- barium disilicate (C2/c), Cl at an interstitial site (Cl_i): the study of a defect (r²SCAN, against HSE06's band edges) defect's formation energy in mid-gap, under the growth that favours it 1.65 eV, mid-gap cost of interstitial Cl from its element 0.29 eV
- BaAt2·2H2O (C2/c): r²SCAN + SOC valence spin splitting 0.00 meV, valence spin splitting coefficient α 0.00 eV Å, conduction spin splitting 0.00 meV, conduction spin splitting coefficient α 0.00 eV Å
- LuHSe (P-6m2): r2SCAN hole mass (in the ab plane) 0.16 m_e, hole mass (along c) 0.91 m_e
- CaAl2O4 (P21/m), +1.2% uniaxial strain along [100]: PBEsol volume 10.4 Å³/atom; vs measured: unstrained CaAl2O4 (P21/c): volume 12.73 Å³/atom (diffraction)
- BaPd2As2 (P21/m): r2SCAN width of hyperbolic range 0.00 eV, mean interband ε2 from 800 to 2500 nm 29
- Na2PdF4 (P21/c), conduction-band electrons: r²SCAN + SOC (remark: The undoped crystal's own electrons and holes change the coefficient by 10 μV/K or more up to 10¹⁸ per cm³ at 900 K, and the second set's often at heavier doping and lower temperature too. Those values hang on the gap, and on giving electrons and holes the same relaxation time. r2SCAN usually makes a gap too narrow. HSE06 gives these bands a gap of 3.62 eV; The electrons are so heavy that they may hop rather than move in bands, which the calculation assumes) Seebeck coefficient at 900 K (doping 1e+18 per cm³) -766 μV/K, Seebeck coefficient at 900 K (doping 1e+19 per cm³) -667 μV/K, Seebeck coefficient at 900 K (doping 1e+20 per cm³) -469 μV/K, Seebeck coefficient at 900 K (doping 1e+21 per cm³) -267 μV/K
- Ca2Ge (Fm-3m): r2SCAN bulk modulus 38 GPa
- C2H3CuClN (P21/m): r²SCAN+D3(BJ) energy of formation -0.14 eV/atom
- Ba2Pd4Sn3Ge (P-4m2): r2SCAN field gradient Vzz (Ba) -0.72 ×10²¹ V/m², field gradient's asymmetry (Ba) 0.74, quadrupole coupling size (Ba) 4.13 MHz, highest NQR line (Ba) 2.24 MHz, field gradient Vzz (Ge) -9.06 ×10²¹ V/m², field gradient's asymmetry (Ge) 0.00
- ordered CdTe0.5S0.5 (I-42d), 300 K: r²SCAN+rVV10 frequency below which heat is carried (50%) 24 cm-1, frequency below which heat is carried (90%) 67 cm-1
- SrPdNpO6 (P-31c): r2SCAN electrons per atom (filled shells, Pd 4d) 7.8, band centre from the valence band top (filled shells, Pd 4d) -4.09 eV, electrons per atom (filled shells, Np 6d) 1.6, band centre from the valence band top (filled shells, Np 6d) -3.92 eV, electrons per atom (filled shells, Np 5f) 3.6, band centre from the valence band top (filled shells, Np 5f) -1.59 eV
- Mg2MnSe3 (Imm2): r²SCAN+rVV10 shifted to the HSE06 gap refractive index at 589 nm (along a) 2.30, refractive index at 589 nm (along b) 2.26, refractive index at 589 nm (along c) 2.26
- dolomite (CaMgC2O6), uniaxial [0001] strain of +1.5%: vdW-DF3-opt1 calculated smallest direct gap 5.472 eV
- AgHg2GaS4 (I-42m), electrons: HSE06 + SOC Seebeck coefficient at 900 K (doping 1e+18 per cm³) -383 μV/K, Seebeck coefficient at 900 K (doping 1e+19 per cm³) -198 μV/K, Seebeck coefficient at 900 K (doping 1e+20 per cm³) -71 μV/K
- Cr2Ta2O11 (R-3m): r²SCAN+rVV10 exfoliation energy 23.9 meV/Å², exfoliation energy 42 meV/atom, layer ionisation energy 8.71 eV, layer electron affinity 6.45 eV
- CaPt7Bi2P2 (I4/mmm): r2SCAN interband ε2 (3 eV) 13, interband ε2 (5 eV) 6.3
- HfZr2N3 (P-3m1): r2SCAN mean Bader basin volume (Hf) 10.9 Å³, mean Bader basin volume (Zr) 11.6 Å³, mean Bader basin volume (N) 12.4 Å³
- Ca2ZrO4 (Pbam), Zr-on-Ca antisite (Zr_Ca), under the most favorable growth conditions for the defect: r²SCAN with HSE06 band edges (remark: further charges may be stable) formation energy with Fermi level in mid gap -2.40 eV
- La2MgCu3Ge4 (P-4m2): r2SCAN quadrupole coupling size (Mg) 3.03 MHz, highest NQR line (Mg) 0.909 MHz
- Mg2HgSe3 (Cc): r²SCAN+rVV10 and r²SCAN (remark: signs depend on the cell's orientation) piezoelectric stress coefficient (e31) 0.16 C/m², piezoelectric stress coefficient (e32) 0.15 C/m², piezoelectric stress coefficient (e33) -0.29 C/m², piezoelectric stress coefficient (e35) 0.01 C/m²
- YRu3Ni2 (P6/mmm): PBEsol+DMFT largest lasting moment of a d shell in the paramagnet 0.184 μB, largest instantaneous moment of a d shell 1.565 μB, mass enhancement of the quasiparticles 1.331
- YAu3Al7 (R-3c): r2SCAN mean Bader charge (Y) 1.72 e, mean Bader charge (Au) -3.72 e, mean Bader charge (Al) 1.35 e
- Cu(001) on Y2SiO5(−111) (X2 oxyorthosilicate structure): r²SCAN+rVV10 spacing 1.99 Å
- SrCaMgAsP (Cmc21): DD-RSH-CAM calculated band gap 1.76 eV
- LaY3Te6 (P21/m): r²SCAN+rVV10 distance to the next valence band 0.34 eV
- holmium tantalate (P2/c), (010) surface: band alignment in G0W0 (on r²SCAN's bands) (remark: 4f levels left out) surface ionisation energy by G0W0 at the most stable face 9.16 eV, surface electron affinity by G0W0 at the most stable face 2.86 eV
- Cs3CdBr5 (I4/mcm): r²SCAN+rVV10 field gradient Vzz (Cd) -1.68 ×10²¹ V/m², field gradient's asymmetry (Cd) 0.00
- Sr5Bi2O2 (P4/mmm): HSE06 + SOC undoped Seebeck coefficient (a, 300 K) 810 μV/K, undoped Seebeck coefficient (a, 600 K) 430 μV/K, undoped Seebeck coefficient (a, 900 K) 299 μV/K, undoped Seebeck coefficient (c, 300 K) -1004 μV/K, undoped Seebeck coefficient (c, 600 K) -543 μV/K, undoped Seebeck coefficient (c, 900 K) -364 μV/K
- Ca2RhPdN (P4/mmm): r2SCAN states at the Fermi level 0.41 per eV per atom
- zinc-blende GaAs (F-43m), In on Ga's site next to Sn on Ga's site: HSE06 net spin moment (charge +1) 0 μB
- Ni6CuAl (P4/mmm): r2SCAN elastic constant (C11) 263 GPa, elastic constant (C12) 173 GPa, elastic constant (C13) 170 GPa, elastic constant (C33) 272 GPa, elastic constant (C44) 134 GPa, elastic constant (C66) 138 GPa
- C4H8N10O6 (P21/c): r²SCAN+rVV10 electron density of states mass 13 m_e, effective density of conduction states at 300 K 1.2e+21 per cm³, distance to the next conduction band 0.00 eV, hole mass 5.9 m_e, hole density of states mass 11 m_e, effective density of valence states at 300 K 9e+20 per cm³